Calculated properties

formula, symmetry, functional, thermal expansion at 300 K (a) [ppm/K], thermal expansion at 300 K (b) [ppm/K], thermal expansion at 300 K (c) [ppm/K], experimental value
M-GdTaO4, -, DFT (r2SCAN), 17.9, 10.6, 9.4, -
2H-CuScO2, P63/mmc, DFT (r2SCAN), 6.2, 6.2, -0.7, -
η-AuSn4, Ccce, DFT (r2SCAN), 28.0, 10.9, 21.0, "linear thermal expansion coefficient 19.7 10⁻⁶/K (298 K, Bond X-ray diffractometry), linear thermal expansion coefficient 22.92 10⁻⁶/K (along c, 298 K, Bond X-ray diffractometry)"
V2GaC MAX phase, -, DFT (r2SCAN), 7.3, 7.3, 7.8, -
YNiIn2, Cmcm, DFT (r2SCAN), 13.3, 11.3, 15.9, -
HfTiO4, P-1, DFT (r2SCAN), -3.1, 4.1, 11.6, -
thortveitite (Sc2Si2O7), C2/m, DFT (r2SCAN), 3.3, 3.9, 1.4, "linear thermal expansion coefficient 5.37 10⁻⁶/K (ceramic, 298 to 1723 K)"
BaCuTe2O7, Ama2, DFT (r2SCAN), 5.3, 15.4, 9.1, -